DFT results

[r2SCAN+rVV10] Mg3MnSe4 (space group P-4m2): volume = 25.7 Å^3/atom
[PBEsol] magnesium cyanamide (space group R-3m): elastic stiffness constant C33 = 387.1 GPa, elastic stiffness constant C44 = 2.38 GPa, Poisson's ratio (Hill) = 0.387
[r2SCAN+rVV10] MgCr2O7 (space group R-3): mass density = 2.53 g/cm3, energy relative to competing phases = 18 meV per atom, cohesive energy (E_coh) = 4.97 eV/atom
[time-dependent r2SCAN] TcIr2 (space group Cmcm): energy loss at the strongest EEL peak by time-dependent density functional theory = 31.5 eV
[r2SCAN] PaWB2 (space group Pnma): mass density = 13.70 g/cm3, energy relative to competing phases = 99 meV per atom, cohesive energy (E_coh) = 7.10 eV/atom, density of states at the Fermi energy = 0.74 per eV per atom
[optB88-vdW] arsenic (space group Cmce), free-standing 2D crystal, 5-layer slab: energy of cleavage = 0.48 J/m²
[PBE] MgO (space group Fm-3m), at 1.5 GPa: calculated lowest direct band-gap energy E_dir = 4.597 eV; vs experimental value: MgO (Fm-3m) at ambient pressure: band gap 7.8 eV
[PET-OMAD-S (machine-learned potential)] InScAl2N4 (space group R-3m): volume = 10.1 Å^3/atom